We ran DFT-r2SCAN on Cr3Si (space group Pm-3n) and found that its largest atomic magnetic moment is 1.01 Bohr magnetons, its μ_0M_s is 0.00 T, its magnitude of the spin polarisation of the Fermi-level density of states is 0.00 % and its energetic preference for ferromagnetism over the lowest-lying alternative ordering is -8 meV per magnetic atom.
When CuVO3 (space group R-3c) is calculated with DFT-r2SCAN, the magnetic moment per atom is 0.00 μB/atom.
When ordered CuIn$_{0.5}$Ga$_{0.5}$Te$_2$ (space group I$\bar{4}$2m) is calculated with DFT-HSE06, the theoretical band gap is 0.83 eV. Experimentally, CuIn0.5Ga0.5Te2 (alloy, I-42d) has a band gap of 1.27 eV (film, optical absorption).
We ran DFT-r2SCAN on Pd3Bi2As (space group Cmc21) and found that its EFG tensor eigenvalue V$_{zz}$ for Bi is 41.9 ×10²¹ V/m², its EFG asymmetry parameter η at the Bi site is 0.65, its size of the Bi NMR quadrupolar coupling C$_Q$ is 427 MHz, its highest Bi NQR frequency is 68.7 MHz, its EFG tensor eigenvalue V$_{zz}$ for As is -6.19 ×10²¹ V/m² and its EFG asymmetry parameter η at the As site is 0.27.